DFT results

## BaWO4(001)/CoCr2O4(100) stack
r2SCAN+rVV10 with HSE06 band edges results
valence-band offset (film minus the substrate): -1.70 eV
conduction-band offset (film minus the substrate): 0.66 eV

## F6 In1 Tl1 [R-3]
r2SCAN results
remark: doubtful
harmonic average of the effective mass of holes over crystal directions: 2.192 mₑ

## trirutile magnesium bismuthate, interstitial H
DD-RSH-CAM results
ε(1+/0) − Ev: 1.82 eV
Ec − ε(1+/0): 0.01 eV

## Al1 Co4 Mn3 [Im-3m], elements: metals
r2SCAN results
ΔE for the lowest-energy site swap of two unlike atoms: 0.00 eV

## Ba1 Ge1 P1 Rh2(100) [I4mm], 6.0 Å film
HSE06 results
remark: doubtful: it includes the strain energy of another functional's geometry
surface energy γ: 1.2 J m-2

## La2 Pd1 Zn3 [Pmm2]
r2SCAN results
DOS at the Fermi level: 0.70 per eV per atom

## As3 La1 Mg2 Zn1 [P6_3/mmc]
HSE06 results
electron effective mass: 0.41 mₑ

## C14H11ClO2 [P-1]
r2SCAN+rVV10 shifted to the HSE06 gap results
threshold energy for direct absorption of 1 per micrometer: 3.30 eV
calculated onset energy in excess of the band gap Eg: 0.03 eV
threshold energy for direct absorption of 10 per micrometer: 3.39 eV
linear absorption coefficient (direct transitions, 589 nm): 0.00 per μm
ideal solar cell efficiency for a 0.5 μm thick absorber with direct absorption only: 2.0 %

## Zr3Ir2Si3 [Cmcm]
r2SCAN results
E_f: -1.1 eV/atom

## Th2SbN2 [I4/mmm]
r2SCAN results
average volume per atom: 23 Å^3/atom
observed: volume = 22.25 Å³/atom (diffraction)

## Fe1 O7 P2 Zn1 [P-1], at 600 K
r2SCAN+U results
cubic-to-harmonic force ratio in percent at classical thermal displacements: 19
percent of heat-carrying phonon scattering due to four-phonon processes: 24
percentage of lattice thermal conductivity from wave-like tunnelling: 45

## sphalerite-type copper(I) fluoride
BEEF-vdW results
average volume per atom: 15 Å^3/atom